Task: estimate the r2SCAN result for SnF2 (P4/nmm).
Answer: energy of formation -2.33 eV per atom
Experimentally, SnF2 (monoclinic, C2/c) has a formation enthalpy of -649 kJ/mol.

Q: What does r2SCAN give for BaSr3Ti4O12 (P4/mmm)?
A: The energy of formation is -3.44 eV per atom.

Q: What does LDA give for Na6Si2O7 (P1)?
A: The energy of formation is -2.41 eV per atom.
In experiments on Na6Si2O7 (phase not stated), the formation enthalpy is -3583 kJ/mol, or -2.4755 eV/atom (298 K).

Task: estimate the r2SCAN result for KVO3 (Amm2).
Answer: energy of formation -2.50 eV per atom
Measurements on KVO3 (orthorhombic, Pbcm) find a formation enthalpy of -1170 kJ/mol.

Q: What does r2SCAN+rVV10 give for BiBeF5 (P1)?
A: The energy of formation is -2.98 eV per atom.

Task: estimate the r2SCAN result for Ca2FeCrO6 (P2_1/c).
Answer: energy of formation -2.45 eV per atom

Task: estimate the PBE result for La3YAl4O12 (Im-3m).
Answer: energy of formation -3.28 eV per atom

Q: What does PBE give for HfTaTi2N4 (I-4m2)?
A: The energy of formation is -1.53 eV per atom.

Task: estimate the r2SCAN result for Pb2HgWO6 (C2).
Answer: energy of formation -1.56 eV per atom

Q: What does r2SCAN give for kesterite Ag2FeSnS4?
A: The energy of formation is -0.39 eV per atom.
Experiment gives Ag2FeSnS4 (I-42m) a formation enthalpy of -345.3 kJ/mol (powder, 298 K, solid-state EMF at 450-514 K).

Task: estimate the r2SCAN result for YNbO4 (P2/c).
Answer: energy of formation -3.46 eV per atom

Q: What does r2SCAN give for Ga2SiS5 (Imm2)?
A: The energy of formation is -0.76 eV per atom.

Task: estimate the PBE result for NaGd2CuS4 (R3m).
Answer: energy of formation -1.61 eV per atom

Q: What does r2SCAN+U give for NaMn2CrO6 (P6_3/mcm)?
A: The energy of formation is -2.04 eV per atom.

Q: What does PBEsol give for NaMgCoH6 (F-43m)?
A: The energy of formation is -0.30 eV per atom.

Task: estimate the r2SCAN+U result for VO2 (C2/m).
Answer: energy of formation -2.40 eV per atom
In experiments on VO2 (P21/c), the formation enthalpy is -713 kJ/mol (298 K).